{"compound": "KP3I4", "space_group": "P-1", "method": "r2SCAN+rVV10", "formation enthalpy [eV per atom]": -0.42}
{"compound": "δ-YH2", "space_group": "Fm-3m, no. 225", "method": "GGA-PBEsol", "formation enthalpy [eV per atom]": -0.79, "observed": "formation enthalpy = -219.6 kJ/mol, or -0.7587 eV/atom (quoted from Khatamian and Manchester's Y-H assessment)"}